crystal & space group & theory & remark & formation energy [eV/atom] & observed \\
\hline
Sc$_6$SeO$_{12}$ & R$\bar{3}$ & DFT (r2SCAN) & - & -3.20 & - \\
Ca₂NbWN₅ & Cmc2₁ & DFT (r2SCAN) & - & -1.12 & - \\
Ti$_2$Co$_4$InAl & P4/mmm & MACE-MPA-0 (machine-learned potential) & - & -0.35 & - \\
UMoO6 & P4/nmm & DFT (r2SCAN) & - & -2.63 & UMoO6 (P21/c): formation enthalpy = -1972 kJ/mol (at 298 K, by scanning calorimetry of its decomposition) \\
Zr5Mn4Ru & P4/mmm & mBEEF & doubtful: it includes the strain energy of another functional's geometry & -0.05 & - \\
Mg$_4$RhPt$_3$ & P4/mmm & DFT (r2SCAN) & - & -0.80 & - \\
LaRh$_2$Sb & R$\bar{3}$m & DFT (r2SCAN) & - & -0.82 & - \\
In$_3$Ga$_3$N$_4$Sb$_2$ & P3m1 & DFT (r2SCAN) & - & -0.04 & - \\